Computed values

orthorhombic CoSbS$_{3}$ (Pnma) | r2SCAN | electrons per atom (filled shells, Co 3d) 7.6 | band centre from the valence band top (filled shells, Co 3d) -1.91 eV | electrons per atom (filled shells, Sb 5s) 1.8 | band centre from the valence band top (filled shells, Sb 5s) -8.79 eV | electrons per atom (filled shells, Sb 5p) 2.4 | electrons per atom (filled shells, S 3p) 4.5
hexagonal intermetallic ZrGaAl (P-6m2) | r2SCAN | states at the Fermi level 0.21 per eV per atom
rhombohedral magnesium nickel fluoride (MgNiF$_{6}$) (R-3), at a temperature of 300 K | r²SCAN+U | lattice thermal conductivity (a) 9.4 W/(m K) | lattice thermal conductivity (b) 9.4 W/(m K) | lattice thermal conductivity (c) 13 W/(m K)
SrCaI4 (P2/c), (110) surface | r²SCAN+rVV10 | surface ionization energy 6.69 eV
monoclinic cesium thallium niobium chloride (CsTlNbCl$_{6}$) (C2/c) | r²SCAN+rVV10 | formation energy -1.68 eV/atom
cubic Ce$_{3}$SiCl$_{3}$ (Pm-3m) | HSE06 | computed band gap 0.00 eV
monoclinic silver rhodium oxide (Ag$_{2}$Rh$_{3}$O$_{8}$) (C2/m) | HSE06 | sizes of the largest moments within atomic spheres (Rh) 0.66 μB | sizes of the largest moments within atomic spheres (O) 0.36 μB
delafossite LaCuO$_{2}$ (R-3m) | PBEsol | lowest optical phonon at the zone centre (negative if imaginary) 114.2 cm⁻¹
monoclinic barium manganese sulfide (BaMnS$_{3}$) (C2/c) | r2SCAN | mean Bader charge (Ba) 1.55 e | mean Bader charge (Mn) 1.34 e | mean Bader charge (S) -0.96 e
triclinic Ca$_{2}$TiSnSi$_{2}$O$_{10}$ (P-1), nitrogen incorporated on the oxygen sublattice, site multiplicity 2, Wyckoff letter i, coordinates 0.1, 0.68, 0.87 | HSE06 | transition level above valence band (+3/+2) 0.80 eV | transition level below conduction band (+3/+2) 4.24 eV | transition level above valence band (+2/+1) 1.76 eV | transition level below conduction band (+2/+1) 3.29 eV | transition level above valence band (+1/0) 1.99 eV | transition level below conduction band (+1/0) 3.06 eV
orthorhombic yttrium gallium silicide (Y$_{3}$Ga$_{3}$Si$_{2}$) (Cmcm) | r2SCAN | plasma frequency 2.90 eV | rms Fermi velocity 3.88 ×10⁵ m/s | resistivity times mean free path 24.4 ×10⁻¹⁶ Ω m² | lowest plasma frequency 2.81 eV | highest plasma frequency 3.07 eV | resistivity times mean free path along best axis 21.3 ×10⁻¹⁶ Ω m²
CdO (Pm-3m), electrons | r²SCAN + spin-orbit coupling (remark: The undoped crystal's own electrons and holes change the coefficient by 10 μV/K or more up to 10²⁰ per cm³ at 300 K, up to 10²⁰ at 600 K and up to 10²⁰ at 900 K, and the second set's often at heavier doping and lower temperature too. Those values, of which some even have their sign reversed, hang on the overlap, and on giving electrons and holes the same relaxation time. r2SCAN can close a real gap. HSE06 gives these bands no gap) | highest power factor over relaxation time (300 K) 0.45 ×10¹⁰ W/(m K² s) | highest power factor over relaxation time (600 K) 1.7 ×10¹⁰ W/(m K² s) | highest power factor over relaxation time (900 K) 3.6 ×10¹⁰ W/(m K² s)
monoclinic calcium manganese titanium nitride (CaMnTiN$_{3}$) (C2/c) | r2SCAN | formation energy -1.30 eV/atom
elpasolite-type K2LiFeF6 (Fm-3m) | r²SCAN+U | volume 12.7 Å³/atom
hexagonal calcium niobium nitride (CaNb$_{2}$N$_{3}$) (P6$_{3}$/mcm), (21-30) slab | r2SCAN | surface energy 1.82 J/m2
orthorhombic intermetallic Zr$_{3}$Mn (Cmcm) | r2SCAN | shear modulus 32.2 GPa | Young's modulus 86.1 GPa | Poisson ratio 0.34 | density 6.40 g/cm³ | hydrostatic bulk modulus 88.0 GPa | universal anisotropy index 0.29
monoclinic magnesium mercury telluride (Mg$_{2}$HgTe$_{3}$) (Cc), (010) slab | r²SCAN+rVV10 | surface ionization energy 5.86 eV
triclinic C$_{9}$H$_{5}$N (P-1) | HSE06+D3(BJ) | computed band gap 3.93 eV
orthorhombic nitrosyl fluoride (P2$_{1}$2$_{1}$2$_{1}$) | rVV10 | lowest optical phonon at the zone centre (negative if imaginary) 42.32 cm⁻¹
Rb7O2Cl3 (I4/mmm) | r²SCAN+rVV10 | mean Bader basin volume (Rb) 29.1 Å³ | mean Bader basin volume (O) 19.2 Å³ | mean Bader basin volume (Cl) 42.8 Å³
triclinic CdC$_{2}$O$_{2}$N$_{2}$H$_{6}$I$_{2}$ (P-1) | HSE06 | computed band gap 4.03 eV
monoclinic cesium cerium scandium sulfide (Cs$_{3}$Ce$_{2}$ScS$_{6}$) (C2/m) | r²SCAN+rVV10 | energy above hull 22 meV/atom | cohesive energy 4.88 eV/atom | density 4.30 g/cm³
monoclinic SrCu(SeO$_{3}$)$_{2}$ (C2/c) | r2SCAN | electron effective mass 36.00 m_e
C4H6N2Te2Ge (Pmmn), at 1 GPa | r²SCAN+D3(BJ) (remark: without LO-TO splitting) | highest zone-center phonon 3164 cm-1
Mo5GeSi4 (P4/mmm) | PET-MAD-S 1.6 (machine-learned potential) (remark: without LO-TO splitting) | highest zone-center phonon 305 cm-1
tetragonal SrBiS$_{2}$F (P4/nmm) | r²SCAN+rVV10 | volume 22.6 Å³/atom [experiment: volume = 22.98 Å³/atom (300 K, diffraction)]
hexagonal intermetallic Zr$_{5}$Pb$_{3}$Sn (P6$_{3}$/mcm) | r2SCAN | formation energy -0.46 eV/atom
tetragonal intermetallic Mg$_{4}$Ag$_{5}$In (P4/mmm) | r2SCAN | permittivity at 633 nm (ε1) -18 | permittivity at 633 nm (ε2) 22
Hg3Sb2As4 (C2/c), (10-1) surface | r²SCAN+rVV10 | work function 4.29 eV
brannerite-type zinc metavanadate | r2SCAN | shear modulus 37.5 GPa | Young's modulus 93.2 GPa | Poisson ratio 0.24 | density 4.36 g/cm³ | hydrostatic bulk modulus 28.2 GPa | universal anisotropy index 5.7 [experiment: bulk modulus = 129 GPa (monoclinic ambient phase, 300 K, high-pressure synchrotron powder XRD); ZnV2O6 (C2): density = 4.38 g/cm³ (single crystal, X-ray density)]
hexagonal Tl$_{2}$TiGe$_{3}$O$_{9}$ (P6$_{3}$/m) | HSE06 | electronic permittivity 3.96 | refractive index 1.99 | birefringence 0.027 | reflectance below the gap 0.110 | electronic polarisability 26.0 Å³ per formula unit
orthorhombic beryllium vanadium sulfide (BeVS$_{3}$) (C222$_{1}$), (010) slab | r²SCAN+rVV10 | surface energy 0.18 J/m2